Computed values

[evGW0+BSE] CuBC4N4 (P-43m), -3% uniaxial strain along [001]: ground-state direct-exciton binding energy = 1.562 eV, E_opt (first bright exciton) = 4.303 eV, refractive index n at 589 nm with electron-hole interaction = 1.814
[HSE06+BSE] C14H10N4O4 (P-1), at 1 GPa: ground-state direct-exciton binding energy = 2.822 eV
[HSE06+BSE] BaMgS₂O₈ (R-3), under biaxial strain of +2.4% in the (10-10) plane, other dimensions fixed: ground-state direct-exciton binding energy = 1.157 eV, refractive index n at 589 nm with electron-hole interaction = 1.695
[G0W0+BSE] RbAuICl (Cm), at the lattice parameters of KAuICl: ground-state direct-exciton binding energy = 2.059 eV, refractive index n at 589 nm with electron-hole interaction = 1.702
[HSE06+BSE] h-BN-type magnesium monoxide: ground-state direct-exciton binding energy = 0.622 eV, E_opt (first bright exciton) = 4.361 eV, refractive index n at 589 nm with electron-hole interaction = 1.766; vs measured: MgO (Fm-3m): exciton binding 0.08 eV (by optical reflectance), refractive index 1.74 (mean index)
[HSE06+BSE] Ba3V2O8 (R-3m): ground-state direct-exciton binding energy = 1.929 eV, E_opt (first bright exciton) = 4.065 eV, refractive index n at 589 nm with electron-hole interaction = 2.013
[G0W0+BSE] C₄H₆N₂Te₂Si (Pmmn), under 1 GPa: ground-state direct-exciton binding energy = 1.600 eV, E_opt (first bright exciton) = 3.578 eV, refractive index n at 589 nm with electron-hole interaction = 1.884
[G0W0+BSE] NaLiTa₂O₆ (R3), R3 atomic arrangement with 23% mixed pairs: ground-state direct-exciton binding energy = 0.779 eV, refractive index n at 589 nm with electron-hole interaction = 1.929
[HSE06+BSE] Na₂AlH₅ (P4/mmm), under biaxial strain of +3.6% in the (110) plane: ground-state direct-exciton binding energy = 0.722 eV
[HSE06+BSE] Si₂H₂Cl₄ (P2₁/c), under 2 GPa: ground-state direct-exciton binding energy = 1.524 eV, E_opt (first bright exciton) = 4.298 eV, refractive index n at 589 nm with electron-hole interaction = 1.891
[HSE06+BSE] strontium dioxide (C2/c), under biaxial strain of -2.25% in the (001) plane: ground-state direct-exciton binding energy = 2.462 eV, E_opt (first bright exciton) = 4.712 eV, refractive index n at 589 nm with electron-hole interaction = 1.841
[HSE06+BSE] Mg₂ScTaO₆ (R3), under biaxial strain of -0.75% in the (0001) plane: ground-state direct-exciton binding energy = 1.057 eV, E_opt (first bright exciton) = 5.184 eV, refractive index n at 589 nm with electron-hole interaction = 2.118
[HSE06+BSE] Sr₃Al₃Si₂SbO₁₄ (P321), under biaxial strain of -0.75% in the (0001) plane: ground-state direct-exciton binding energy = 1.065 eV, E_opt (first bright exciton) = 5.055 eV, refractive index n at 589 nm with electron-hole interaction = 1.794
[HSE06+BSE] SiGe₃O₈ (P-4), under biaxial strain of +2.4% in the (001) plane: ground-state direct-exciton binding energy = 1.415 eV, E_opt (first bright exciton) = 4.739 eV, refractive index n at 589 nm with electron-hole interaction = 1.655
[HSE06+BSE] ZnN₆ (C2), under biaxial strain of +1.6% in the (010) plane: ground-state direct-exciton binding energy = 2.590 eV, E_opt (first bright exciton) = 4.151 eV
[HSE06+BSE] CH7B3O (P-1): ground-state direct-exciton binding energy = 1.955 eV, E_opt (first bright exciton) = 3.771 eV, refractive index n at 589 nm with electron-hole interaction = 1.793
[HSE06+BSE] SrPbLaTaO₆ (Cm), at the lattice parameters of BaSrLaTaO₆ (remark: doubtful): ground-state direct-exciton binding energy = 0.504 eV, E_opt (first bright exciton) = 4.070 eV, refractive index n at 589 nm with electron-hole interaction = 2.388
[HSE06+BSE] barium zirconium oxide (I4/mcm), under biaxial strain of -1.5% in the (001) plane: ground-state direct-exciton binding energy = 0.449 eV, refractive index n at 589 nm with electron-hole interaction = 2.236
[G0W0+BSE] wolframite-type magnesium wolframate (P2/c), under biaxial strain of +0.5% in the (001) plane: ground-state direct-exciton binding energy = 1.100 eV, E_opt (first bright exciton) = 4.497 eV, refractive index n at 589 nm with electron-hole interaction = 2.132; vs measured: unstrained MgWO4 (P2/c): refractive index 2.0478 (at 633 nm, middle principal value, prism coupler)
[HSE06+BSE] Mg₄InGaNb₂N₈ (Pm): ground-state direct-exciton binding energy = 0.506 eV, refractive index n at 589 nm with electron-hole interaction = 2.489
[G0W0+BSE] Li₂LaAlO₄ (I-42m) (remark: doubtful): ground-state direct-exciton binding energy = 0.948 eV, E_opt (first bright exciton) = 6.229 eV, refractive index n at 589 nm with electron-hole interaction = 1.940
[HSE06+BSE] β-beryllium monoxide, under biaxial strain of +2.4% in the (100) plane: ground-state direct-exciton binding energy = 0.665 eV, E_opt (first bright exciton) = 8.042 eV, refractive index n at 589 nm with electron-hole interaction = 1.762; vs measured: unstrained BeO (hexagonal, P63mc): refractive index 1.72 (at 589 nm); unstrained BeO (wurtzite, P63mc): exciton binding energy 175 meV